DFT results

## CoV2S4 [C2/m]
r²SCAN results
B/G: 1.44
P-wave velocity V_P: 6.04 km s⁻¹
transverse acoustic velocity: 3.63 km s⁻¹
average sound speed v_avg: 4.01 km s⁻¹
Debye characteristic temperature: 472 K
minimum lattice contribution to the thermal conductivity: 1.2 W/m·K

## GeMg3N4Sr [I4_1/a]
r²SCAN results
B/G: 1.66
P-wave velocity V_P: 7.31 km s⁻¹
transverse acoustic velocity: 4.22 km s⁻¹
average sound speed v_avg: 4.69 km s⁻¹
Debye characteristic temperature: 593 K
minimum lattice contribution to the thermal conductivity: 1.6 W/m·K

## Mn2GaC MAX phase [P63/mmc]
r²SCAN results
remark: metallic, and in good metals electrons carry most of the heat
B/G: 1.70
P-wave velocity V_P: 6.46 km s⁻¹
transverse acoustic velocity: 3.71 km s⁻¹
average sound speed v_avg: 4.12 km s⁻¹
Debye characteristic temperature: 547 K
minimum lattice contribution to the thermal conductivity: 1.5 W/m·K

## ThCr2Si2-type KNi2Se2
r²SCAN results
remark: metallic, and in good metals electrons carry most of the heat
B/G: 1.74
P-wave velocity V_P: 3.88 km s⁻¹
transverse acoustic velocity: 2.21 km s⁻¹
average sound speed v_avg: 2.46 km s⁻¹
Debye characteristic temperature: 269 K
minimum lattice contribution to the thermal conductivity: 0.62 W/m·K
measured: Debye temperature 211 K (ThCr2Si2-type tetragonal, powder, calorimetric, specific heat)